Computed values

silver zinc aluminum telluride (AgZn2AlTe4) in I-42m, Zn_Al / r2SCAN+rVV10 with HSE06 band edges / transition level above valence band (0/-1) 0.05 eV / transition level below conduction band (0/-1) 2.03 eV
CdS(110) (F-43m) deposited on YScO3(001) (Pnma) / r2SCAN+rVV10 / work of separation 1.30 J/m² / shortest distance across 2.26 Å / interface dipole 0.58 eV
tin gallium oxide (SnGa4O7) in Pc / DFT (r2SCAN) / volume 14.1 Å³/atom
TaTiSi in P-62m, on the lattice of ZrTiSi / mBEEF / density of states within about 0.2 eV of the Fermi level 0.785 states/eV per atom
Ra2Cu3O4Br2 in I4/mmm / r2SCAN+U / calculated least direct gap 1.31 eV / calculated band gap with spin-orbit coupling 0.27 eV
potassium uranium oxide (K2UO4) in I4/mmm / DFT (r2SCAN) / volume 17.8 Å³/atom; vs measured: volume 17.62 Å³/atom (diffraction)
titanium vanadium oxide (TiV2O6) in Cm / r2SCAN+U / energy above hull 91 meV/atom / density 4.15 g/cm³
sodium lanthanum neptunium oxide (Na2LaNpO6) in P2_1/c / DFT (r2SCAN) / calculated least direct gap 1.41 eV / calculated band gap with spin-orbit coupling 1.01 eV
strontium calcium silver silicide (SrCaAgSi3) in Fmmm / DFT (r2SCAN) / permittivity at 633 nm (ε1) 12 / permittivity at 633 nm (ε2) 12
NaAlMo2O8 in P-3m1 / DFT (PBEsol) / energy of formation -2.25 eV/atom
intermetallic Ca3RhCu in P2_1/m, +1.6% biaxial strain in the (100) plane / MACE-MPA-0 (machine-learned potential) / energy relative to the unstrained cell 1.894 meV/atom / mean in-plane stress, positive in tension 0.714 GPa
lanthanum lutetium oxide (LaLuO3) in R-3, at 300 K / DFT (r2SCAN) / lattice thermal conductivity 6.2 W/(m K) / isotopically pure lattice thermal conductivity 6.2 W/(m K) / lattice thermal conductivity in 100 nm grains 3.8 W/(m K) / lattice thermal diffusivity 2.8 mm²/s / isochoric heat capacity 2.26 MJ/(m³ K) / heat capacity weighted anharmonic linewidth percent of frequency 2.7
Cu2SbAsS8 in C2 / rVV10 / energy of formation -0.05 eV/atom
P6222 NbGe2(10-10) on P-4m2 AlGaAs2(100) [zincblende (110)] / r2SCAN+rVV10 (remark: this method failed a lab check: work of separation) / work of separation 1.38 J/m²
copper phosphide (Cu2P) in Fm-3m / DFT (r2SCAN) / nearest neighbours (Cu–P) 2.36 Å
magnesium zirconium carbide (MgZr2C) in P6_3/mmc / DFT (r2SCAN) / magnetisation 0.024 T / spin polarisation at Fermi level -17 %
BaO(100) (Fm-3m) deposited on HgF2(100) (Fm-3m) / r2SCAN+rVV10 / work of separation 1.12 J/m² / shortest distance across 2.72 Å / interface dipole -3.81 eV
Cs3PbBi2 in Ibam / r2SCAN+rVV10 / states at the Fermi level 0.51 per eV per atom
mercury indium telluride (Hg5In2Te8) in I-4m2 / r2SCAN+rVV10 / shear modulus 13 GPa / Young's modulus 35 GPa
Bi2GeO5 in Pnma / hybrid DFT (HSE06) / calculated band gap 3.62 eV; vs measured: Bi2GeO5 (orthorhombic, Cmc21): optical gap 3.35 eV (powder, nanostructure, from absorption edge near 370 nm, nanosheet microflowers, UV-vis diffuse reflectance)
yttrium cobalt carbide (YCoC2) in Amm2 / DFT (r2SCAN) / shear modulus 103 GPa / Young's modulus 258 GPa
intermetallic FeCoAl2 in Pmma / DFT (r2SCAN) / electrons per atom (filled shells, Fe 3d) 7.0 / band centre from the Fermi level (filled shells, Fe 3d) -2.23 eV / electrons per atom (filled shells, Co 3d) 8.1 / band centre from the Fermi level (filled shells, Co 3d) -1.98 eV / electrons per atom (filled shells, Al 3p) 2.4 / band centre from the Fermi level (filled shells, Al 3p) -4.27 eV
SrZnSn in P63/mmc / DFT (r2SCAN) / nearest neighbours (Zn–Sn) 2.66 Å / nearest neighbours (Sr–Zn) 3.52 Å
VWAsP(101) surface in Pmn2_1 / PET-MAD, on structures that it relaxed and DFT didn't (remark: on the As side of (101), O next to V and W, H to As) / energy of H2O's fragments side by side by a learned potential, which relaxed the structures -0.99 eV